| Crystal | Space group | System | Theory | Remark | Highest phonon wavenumber at q = 0 (without LO–TO splitting) [1/cm] | experiment |
|---|---|---|---|---|---|---|
| Na3TaSSe3 | R3m, No. 160 | on the lattice of Ag3TaSSe3 | DFT-PBEsol | without LO-TO splitting | 424 | - |
| delafossite AgInO2 | R-3m | - | SOGGA | without LO-TO splitting | 603 | highest zone-centre phonon = 614 cm⁻¹ (3-layer polytype, powder, Raman) |